Computed values

compound	space group	system	functional	remark	result	experiment
CO2-III	Cmce	-	r2SCAN+D3(BJ)	-	shear modulus (Hill average) 4.97 GPa; Young's modulus (Hill average) 12.72 GPa; energy relative to the Pnma structure -3.98 meV/atom; Poisson's ratio (Hill average) 0.281	CO2 (Pa-3): Poisson's ratio 0.26 (80 K); CO2 (solid, Pa-3): Young's modulus 13.12 GPa (80 K)
BaRh3B2	P6/mmm, #191	under biaxial strain of -2% in the (0001) plane	DFT-HSE06	-	lowest optical phonon at the zone centre (negative if imaginary) 92.54 cm⁻¹	-
Zr5Ir	C2/m, #12	-	DFT-r2SCAN	metallic, and in good metals electrons carry most of the heat	bulk over shear modulus 2.33; longitudinal sound speed 4.44 km/s; transverse sound speed 2.32 km/s; mean sound speed 2.59 km/s; Debye temperature 279 K; minimum lattice thermal conductivity 0.66 W/(m K)	-
Zr8Mo4O16(AsO4)(PO4)7	P1, #1	-	DFT-HSE06	-	calculated band gap 4.84 eV	-
K3VO2(SO4)2	P21, #4	-	DFT-r2SCAN	-	electron density of states mass 36 m_e; effective density of conduction states at 300 K 5.4e+21 per cm³; distance to the next conduction band 0.00 eV; hole density of states mass 28 m_e; effective density of valence states at 300 K 3.6e+21 per cm³; distance to the next valence band 0.00 eV	-
Cs2ZrSe3	Cmcm	-	r2SCAN+rVV10	-	electron mass (along c) 0.27 m_e; electron mass (along a) 3.2 m_e; electron mass (along b) 8.2 m_e	-
Ge2N2O	Cmc21	+2% uniaxial strain along [010]	DFT (LDA)	doubtful	hole mass (harmonic mean over directions) 1.419 m_e	-
CdHg2SeTe2	Imm2, #44	(100) facet, 4.5 Å thick	DFT-HSE06	-	calculated smallest direct gap 1.827 eV	-
Na2Hg(SO4)2	C2/c, #15	-	r2SCAN shifted to the HSE06 gap	-	refractive index at long wavelengths 1.65; electronic permittivity 2.74; refractive index at 589 nm 1.67; birefringence at long wavelengths 0.046; birefringence at 589 nm 0.050; Abbe number 50	-
Ni2Ir	Cmcm	-	DFT-r2SCAN	-	resistivity times mean free path along worst axis 10.4 ×10⁻¹⁶ Ω m²; spin polarisation of current -4 %	-
beta-Sb2Te3	-	-	r2SCAN+rVV10	-	width of hyperbolic range 0.77 eV; mean interband ε2 from 800 to 2500 nm 48	-
Al0.875Ga0.125N/Al0.0625Ga0.9375N interface (substrate: GaN(0001))	-	-	HSE06 + spin-orbit coupling	-	electron barrier from the first layer into the second -1.039 eV; calculated first layer's gap 4.799 eV; calculated second layer's gap 3.346 eV	-
Cs3Na2CeBr9	P-3m1, #164	-	r2SCAN+rVV10 shifted to the HSE06 gap	-	refractive index at long wavelengths 1.84; electronic permittivity 3.40; refractive index at 589 nm 2.03; birefringence at long wavelengths 0.055; birefringence at 589 nm 0.189; onset of direct absorption at 1 per μm 1.59 eV	-
Na3ScMo2O6	C2/m, #12	-	DFT-HSE06	-	calculated band gap 3.59 eV	-
SmSnF7	P21/c, #14	-	DFT-r2SCAN	-	elastic constant (C44) 61.7 GPa; elastic constant (C55) 47.5 GPa; elastic constant (C66) 38.7 GPa; elastic constant (C15) 22.2 GPa; elastic constant (C25) -17.1 GPa; elastic constant (C35) 1.8 GPa	-
DyNi4Cd	F-43m	-	DFT-r2SCAN	-	mean Bader basin volume (Dy) 14.5 Å³; mean Bader basin volume (Ni) 13.2 Å³; mean Bader basin volume (Cd) 16.8 Å³	-